Calculated properties

At the r²SCAN level, V3W4Mo (P4/mmm) (remark: metallic, and in good metals electrons carry most of the heat) shows a B/G of 2.93, a longitudinal acoustic velocity of 5.33 km/s, a transverse speed of sound of 2.58 km/s, an average sound velocity of 2.90 km/s, a Debye temperature of 352 K and a κ_min of 0.97 W/(m·K).

According to r2SCAN+rVV10, Ag3Bi4Y3 (I-43d, cubic) has a B/G of 2.04, a longitudinal acoustic velocity of 3.56 km/s, a transverse speed of sound of 1.94 km/s, an average sound velocity of 2.16 km/s, a Debye temperature of 218 K and a κ_min of 0.48 W/(m·K).

Experiment gives AgMgSb (I-4c2) a transverse speed of sound of 1.715 km/s. Experiment gives AgMgSb (phase not stated) a longitudinal speed of sound of 3708 m/s (polycrystal). According to r²SCAN, beta-AgMgSb (P4/nmm, tetragonal) (remark: metallic, and in good metals electrons carry most of the heat) has a B/G of 3.46, a longitudinal acoustic velocity of 3.67 km/s, a transverse speed of sound of 1.68 km/s, an average sound velocity of 1.89 km/s, a Debye temperature of 200 K and a κ_min of 0.50 W/(m·K).

At the r²SCAN level, Co2GaHo6 (Immm, orthorhombic) (remark: metallic, and in good metals electrons carry most of the heat) shows a B/G of 1.83, a longitudinal acoustic velocity of 3.31 km/s, a transverse speed of sound of 1.86 km/s, an average sound velocity of 2.07 km/s, a Debye temperature of 215 K and a κ_min of 0.47 W/(m·K).

According to r²SCAN, Al9CaPt (P6_3/mmc, hexagonal) (remark: metallic, and in good metals electrons carry most of the heat) has a B/G of 2.47, a longitudinal acoustic velocity of 5.71 km/s, a transverse speed of sound of 2.92 km/s, an average sound velocity of 3.28 km/s, a Debye temperature of 369 K and a κ_min of 0.92 W/(m·K).

According to r²SCAN, AgO2Rh (P6_3/mmc, hexagonal) has a B/G of 4.19, a longitudinal acoustic velocity of 5.23 km/s, a transverse speed of sound of 2.23 km/s, an average sound velocity of 2.52 km/s, a Debye temperature of 321 K and a κ_min of 0.99 W/(m·K).

According to r²SCAN, Ga2O4Sr (P2_1/c, monoclinic) has a B/G of 2.26, a longitudinal acoustic velocity of 5.42 km/s, a transverse speed of sound of 2.86 km/s, an average sound velocity of 3.20 km/s, a Debye temperature of 394 K and a κ_min of 1.1 W/(m·K).

According to r²SCAN, AsGaOSr (P6_3mc, hexagonal) has a B/G of 1.70, a longitudinal acoustic velocity of 4.84 km/s, a transverse speed of sound of 2.78 km/s, an average sound velocity of 3.09 km/s, a Debye temperature of 335 K and a κ_min of 0.77 W/(m·K).

When NiSc2 (Fd-3m) is measured, the Debye temperature is 352 K (fcc, calorimetric, extrapolated to 0 K). At the r²SCAN level, NiSc2 (Fd-3m, cubic) (remark: metallic, and in good metals electrons carry most of the heat) shows a B/G of 2.91, a longitudinal acoustic velocity of 5.41 km/s, a transverse speed of sound of 2.63 km/s, an average sound velocity of 2.95 km/s, a Debye temperature of 334 K and a κ_min of 0.86 W/(m·K).

At the r²SCAN level, Ge4Pd6Sr (P-6m2, hexagonal) (remark: metallic, and in good metals electrons carry most of the heat) shows a B/G of 3.38, a longitudinal acoustic velocity of 4.55 km/s, a transverse speed of sound of 2.10 km/s, an average sound velocity of 2.36 km/s, a Debye temperature of 274 K and a κ_min of 0.74 W/(m·K).

According to r²SCAN, AgAu4Mg3 (P4/mmm, tetragonal) (remark: metallic, and in good metals electrons carry most of the heat) has a B/G of 4.28, a longitudinal acoustic velocity of 3.36 km/s, a transverse speed of sound of 1.42 km/s, an average sound velocity of 1.61 km/s, a Debye temperature of 184 K and a κ_min of 0.51 W/(m·K).

According to r²SCAN, Ca3CuGa3Ge2 (P-62m, hexagonal) (remark: metallic, and in good metals electrons carry most of the heat) has a B/G of 1.36, a longitudinal acoustic velocity of 4.98 km/s, a transverse speed of sound of 3.03 km/s, an average sound velocity of 3.35 km/s, a Debye temperature of 367 K and a κ_min of 0.83 W/(m·K).

At the r²SCAN level, Al5S8Zn (F-43m, cubic) (remark: metallic, and in good metals electrons carry most of the heat) shows a B/G of 2.86, a longitudinal acoustic velocity of 6.74 km/s, a transverse speed of sound of 3.29 km/s, an average sound velocity of 3.70 km/s, a Debye temperature of 420 K and a κ_min of 1.1 W/(m·K).

At the r2SCAN+rVV10 level, C8H2Cu2O6 (R-3, rhombohedral) shows a B/G of 2.67, a longitudinal acoustic velocity of 4.82 km/s, a transverse speed of sound of 2.41 km/s, an average sound velocity of 2.70 km/s, a Debye temperature of 286 K and a κ_min of 0.68 W/(m·K).

According to r²SCAN, Ca8Cu3In4N5 (Immm, orthorhombic) (remark: metallic, and in good metals electrons carry most of the heat) has a B/G of 1.74, a longitudinal acoustic velocity of 5.09 km/s, a transverse speed of sound of 2.91 km/s, an average sound velocity of 3.23 km/s, a Debye temperature of 357 K and a κ_min of 0.84 W/(m·K).

According to r²SCAN, Ge3Ir4MgSr2 (P-4m2, tetragonal) (remark: metallic, and in good metals electrons carry most of the heat) has a B/G of 2.37, a longitudinal acoustic velocity of 4.40 km/s, a transverse speed of sound of 2.29 km/s, an average sound velocity of 2.56 km/s, a Debye temperature of 286 K and a κ_min of 0.70 W/(m·K).